DFT results

Ti₂TeSe₆ in C2/m, monoclinic by HSE06+SOC -> smallest principal value of intrinsic σ/τ at room temperature 0.00037 ×10¹⁸ per Ω m s, smallest principal value of intrinsic σ/τ at 600 K 0.045 ×10¹⁸ per Ω m s, smallest principal value of intrinsic σ/τ at 900 K 0.28 ×10¹⁸ per Ω m s
TiVW₂ in F4̄3m, cubic by DFT (PBEsol) -> lowest zone-center optical phonon frequency (negative if imaginary) 173.1 cm⁻¹, electron-phonon coupling strength λ 0.564, mean free path of electrons at room temperature 4.519 nm
BiZn₂IrO₈ in Cmmm, orthorhombic by DFT (r2SCAN) -> nearest-neighbour Ir–O distance 1.81 Å, nearest-neighbour Zn–O distance 2.01 Å, nearest-neighbour Bi–O distance 2.03 Å
La2AgBi in P4/mmm by r2SCAN+rVV10 -> absorption cross section per unit volume of a small sphere in water from 400 to 700 nm 17 μm²/μm³, absorption cross section per unit volume of a small sphere in water from 700 to 1350 nm 7.2 μm²/μm³
(112̄0)-oriented KCuTe surface in P6₃/mmc, hexagonal by DFT (r2SCAN) -> surface energy σ 0.38 J m⁻²
garnet YAG, interstitial sulfur diffusion, 2+ charge state by hybrid DFT (HSE06) -> migration barrier for 3D percolation 1.41 eV
C₅H₈O₃S₂ in P2₁/c, monoclinic by r2SCAN+rVV10 -> mean Bader atomic volume of carbon 8.0 Å3, mean Bader atomic volume of hydrogen 5.7 Å3, mean Bader atomic volume of oxygen 16.0 Å3, mean Bader atomic volume of sulfur 27.8 Å3
BaTa6O16 in Amm2 by DFT (r2SCAN) -> V/N 13.1 Å3/atom
CaMg2Sn2 in P4/nmm by DFT (r2SCAN) -> density of states at the Fermi level with spin-orbit coupling 0.14 per eV per atom
CsSr₂LaRu₈As₈ in P4/mmm, tetragonal by DFT (r2SCAN) -> bulk modulus 74 GPa
CsCrSnSe₄ in Pm, monoclinic by r2SCAN+rVV10 shifted to the HSE06 gap -> static refractive index n(0) 2.65, electronic contribution to the dielectric constant 7.04, optical constant n at 589 nm 2.96, optical anisotropy Δn in the long-wavelength limit 0.356, Δn(589 nm) 0.426, optical absorption edge at 1 μm⁻¹ (direct transitions only) 1.56 eV
beta-MoO3 in P21/c, (102) surface, ending in O over MoO by DFT (r2SCAN) -> surface energy σ 0.40 J m⁻²
Pb4FeSb6S14 in P21/c by RPBE (remark: it relaxed far from the starting structure) -> V/N 29.8 Å3/atom; vs observed: volume = 24.14 Å³/atom (diffraction)
fluorite-type CoSi2 in Fm-3m by DFT (r2SCAN) -> room-temperature resistivity 9.0 uOhm cm; vs observed: resistivity = 15 μΩ cm (single crystal, 298 K, high residual resistivity from defects)
FeGeSbO6 in P42nm by r2SCAN+U -> magnetic moment 0.00 Bohr magnetons per atom
Y5ScN6 in C2/m by hybrid DFT (HSE06) -> calculated VBM–CBM gap 1.05 eV
ZnGa4As4S in R3m, neutral Zn vacancy, Zn-rich by DFT (r2SCAN) -> defect formation energy without geometry optimisation 2.69 eV
MgZn₃Se₄ in Pm, monoclinic by PET-OMat-S (machine-learned potential) -> formation energy -0.84 eV per atom
CuSnBi in F4̄3m, cubic by DFT (LDA) -> lowest zone-center optical phonon frequency (negative if imaginary) 91.70 cm⁻¹
SrMgZn in P4/nmm, tetragonal by DFT (r2SCAN) -> bulk modulus 30 GPa
K₂Fe₂SiO₆ in P4₃, tetragonal by r2SCAN+U -> largest atomic magnetic moment 3.70 μB, saturation magnetization 0.00 T, energy by which FM order is favored over the best competing order -210 meV per magnetic atom
Nb₃SBr₇ in P3m1, trigonal, hydrogen interstitial defect (Hᵢ) by r2SCAN+rVV10, against HSE06's band edges -> depth of the defect's deepest level from the nearer band edge 0.66 eV, donor depth below E_c 0.94 eV, energy of the defect's acceptor level (E_VBM = 0) 1.33 eV, formation energy of H_i⁺ at the VBM 0.78 eV
Sr₂GdRuO₆ in C2/m, monoclinic by DFT (r2SCAN) -> Weiss constant θ -115 K
hafnium diselenide (HfSe₂) in P3̄m1, trigonal, start: r²SCAN by G0W0@r2SCAN -> G0W0-corrected r2SCAN minimum direct band gap 2.33 eV, minimum direct gap minus fundamental gap from G0W0 on top of r2SCAN 1.18 eV; vs observed: smallest direct gap = 2.02 eV (1T, reflectivity)
BiAmV2O8 in I-4m2 by DFT (r2SCAN) -> EFG V_zz (Bi) 8.47 ×10²¹ V/m², EFG asymmetry parameter η at the Bi site 0.05, Bi quadrupolar coupling constant C_Q (absolute value) 86.4 MHz, highest-frequency Bi NQR line 14.4 MHz
TiVMoCu in F4̄3m, cubic by DFT (PBEsol) -> lowest zone-center optical phonon frequency (negative if imaginary) 191.3 cm⁻¹, electron-phonon coupling strength λ 0.677, mean free path of electrons at room temperature 2.368 nm
CaSc₂Ni₃ in P4/mmm, tetragonal by DFT (r2SCAN) -> EFG V_zz (Ca) -2.76 ×10²¹ V/m², EFG asymmetry parameter η at the Ca site 0.00, Ca quadrupolar coupling constant C_Q (absolute value) 2.72 MHz, highest-frequency Ca NQR line 0.584 MHz, EFG V_zz (Sc) 1.46 ×10²¹ V/m², EFG asymmetry parameter η at the Sc site 0.00
V3B2 on diamond(001) by r2SCAN with HSE06 band edges (remark: this method failed its lab check) -> n-type Schottky barrier 3.98 eV, p-type Schottky barrier 1.32 eV
Y3Fe2Ge3 in Cmcm by DFT (r2SCAN) -> per-atom electron population of the occupied Ge(4p) states 3.2, mean energy of the filled germanium 4p states measured from the Fermi level -2.77 eV
TaZr₂Te₆ in P3̄m1, trigonal by HSE06+D3(BJ) -> formation energy -0.82 eV per atom
PdAuGa₂ in P2₁/m, monoclinic by DFT (r2SCAN) -> unscreened Drude plasma energy 6.35 eV, lowest principal unscreened plasma frequency 6.04 eV, lowest plasmon frequency 14.56 eV, −ε_1/ε_2 at 633 nm 0.41, fraction of incident sunlight absorbed by an opaque specimen 32 %, visible light transmission (VLT) through a 10 nm film 18 %
FePd₃Pt₂ in Cmmm, orthorhombic by DFT (r2SCAN) (remark: metallic, and in good metals electrons carry most of the heat) -> PBEsol Wiedemann-Franz electronic thermal conductivity κ_el at room temperature 100 W/(m K), B/G 2.82, longitudinal wave velocity 4.66 km/s, transverse sound velocity 2.29 km/s, average speed of sound 2.57 km/s, θ_D 313 K, minimal lattice thermal conductivity (k_min) 0.86 W/(m K)